| crystal | symmetry | case | theory | calculated band gap [eV] | experimental value |
|---|---|---|---|---|---|
| Na3Y3IrO8 | R-3m | - | DFT-r2SCAN | 0.35 | - |
| ilmenite-type zinc metastannate | #148 | - | GW (G₀W₀@r²SCAN) | 3.74 | optical gap 3.7 eV (at an unstated temperature, by optical absorption) |
| B19 TiAu | Pmma | -2% biaxial strain in the (100) plane | DFT-HSE06 | 0.00 | - |
| tetragonal Y₂In₃GaN₆ | #99 | under an applied pressure of 5 GPa | DFT (LDA) | 0.00 | - |
| Y4As3Te | P63/mmc | - | r²SCAN+rVV10 | 0.00 | - |
| monoclinic PbSnS₂ | #12 | (0 1 0) surface, thickness t = 8.2 Å | HISS | 2.10 | bulk PbSnS2 (Pnma): optical gap 1.05 eV |
| orthorhombic BeB₂C₂ | #59 | - | DFT-HSE06 | 1.10 | - |
| orthorhombic LiZn₂ReN₄ | #31 | - | DFT-HSE06 | 3.01 | - |
| monoclinic IrO(Se₂O₅)(SeO₃) | #9 | - | DFT-HSE06 | 0.98 | - |
| hexagonal FrLuO₂ | #194 | - | DFT-r2SCAN | 2.92 | - |
| monoclinic CsK₂In₂I₅ | #12 | - | DD-r²SCANH | 3.56 | - |
| monoclinic AgGeTe₃ | #9 | - | DFT-HSE06 | 1.17 | - |